* InAlN2 (space group Pna21), interstitial H: DD-RSH-CAM charge-state transition level (0/+) referenced to the VBM 3.15 eV, charge-state transition level (0/+) under the CBM 0.03 eV
* stannite Cu2HgSiTe4: r²SCAN+rVV10 formation energy relative to the convex hull 0.0 meV atom⁻¹, energy of cohesion 3.11 eV/atom, mass per unit volume 6.53 g/cm^3, formation energy with SOC -0.125 eV/atom; vs lab value: density = 6.551 g/cm³ (stannite, 300 K, X-ray)
* monoclinic CeFe2GeO6 (space group #12): HSE06 size of the largest magnetic moment inside any iron atomic sphere 3.30 Bohr magnetons
* B33 HfPt (space group #63): PBEsol volume per atom 18 Å³ per atom; vs lab value: HfPt (Pm-3m): volume = 16.85 Å³/atom (diffraction)
* tetragonal MgO6Sr2W (space group #87): r²SCAN average on-site force constant of Sr 100 N/m, average on-site force constant of Mg 182 N/m, average on-site force constant of W 655 N/m, average on-site force constant of O 212 N/m
* trigonal Al3CO2 (space group #150): r²SCAN+rVV10 mass per unit volume 3.44 g/cm^3, signed distance to the hull of all other phases (positive above) 184 meV atom⁻¹, energy of cohesion 5.88 eV/atom
* orthorhombic CoNiZr2 (space group #38): PBEsol+DMFT theoretical band gap 0.0 eV
* rhombohedral Ni2Ru3 (space group #166): PBEsol ΔEf 0.2 eV/atom
* monoclinic Br6InNa2Tl3 (space group #12): r²SCAN+rVV10 shifted to the HSE06 gap static refractive index n(0) 2.12, electronic dielectric constant 4.50, index of refraction n for 589 nm light 2.26, optical birefringence (λ → ∞) 0.033, double refraction for 589 nm light 0.044, photon energy hν at the 1 per micron onset of direct absorption 2.55 eV
* monoclinic AsCs4H5O16Se3 (space group #4): r²SCAN theoretical band gap 4.6 eV
* triclinic C16H12ClFO3S (space group #2): HSE06 theoretical band gap 4.2 eV
* orthorhombic Cs2HfS4Zn (space group #70): r²SCAN+rVV10 ΔEf -1.5 eV/atom